First-principles data

formula, symmetry, case, theory, remark, result, experimental value
trigonal CsSiIO6, P312, -, HSE06, -, theoretical band gap 4.80 eV, -
alpha-lithium oxide, -, under biaxial strain of -3% in the (001) plane, LDA, -, theoretical band gap 4.87 eV, unstrained Li2O (Fm-3m): band gap = 8.0 eV
rock-salt niobium monocarbide, Fm-3m, +1.2% uniaxial deformation along [110], MEAM (force field), without LO-TO splitting, top optical phonon 539 cm-1, "unstrained NbC (Fm-3m): zone-centre TO phonon = 17 THz (zone-centre optical mode, TO and LO not distinguished)"
tetragonal TlKI2, P4/mmm, -, r2SCAN+rVV10, -, energy of formation -1.19 eV/atom, -
Sr3Co2O5(OH)2, P-1, -, r2SCAN+rVV10, -, density 5.01 g/cm³; cohesive energy 4.97 eV/atom, -
monoclinic TaTlCl6, C2/c, -, rev-vdW-DF2, -, volume 26.3 Å³/atom, -
antifluorite sodium sulphide, Fm-3m, -, GGA-PBEsol, -, density 1.882 g/cm³; mean distance to the nearest neighbour 2.817 Å; lattice constant a 6.507 Å; mean distance from the Na site to its 4 nearest neighbours 2.817 Å, "density = 1.856 g/cm³ (cubic, 287 K), a = 6.53 Å (fluorite, X-ray diffraction)"
cubic sodium antimonide, -, -, MS2, -, volume 25.8 Å³/atom, Na3Sb (P63/mmc): volume = 29.48 Å³/atom (diffraction)
rhombohedral LaTlTe2, R-3m, -, r2SCAN+rVV10, -, static permittivity 18.7, -
orthorhombic Mo2P3, Cmc21, -, r²SCAN, -, net moment 0.00 μB/atom, -
spinel ZnCr2S4, Fd-3m, -, r²SCAN, -, density 3.95 g/cm³; energy above competing phases -46 meV/atom; cohesive energy 3.97 eV/atom, density = 4.04 g/cm³ (kalininite)
trigonal Bi2ZnMgBa, P3m1, -, HSE06+D3, -, theoretical least direct gap 0.19 eV; density 7.01 g/cm³; energy above competing phases 51 meV/atom, -
anti-Ruddlesden-Popper Ba4Sb2O, I4/mmm, -, r2SCAN+rVV10, -, mean mass of the heavier carrier 0.37 mₑ, -
monoclinic VFeLi3O5, Cm, -, r²SCAN, -, net moment 0.00 μB/atom, -
Li2RhH6, Fm-3m, -, r²SCAN, -, density 3.08 g/cm³; energy above competing phases 227 meV/atom; cohesive energy 2.64 eV/atom; states at Fermi level 0.26 per eV per atom, -
tetragonal HgWO4 (mercury tungstate), I41/a, -, r2SCAN+rVV10, -, theoretical band gap 2.44 eV, -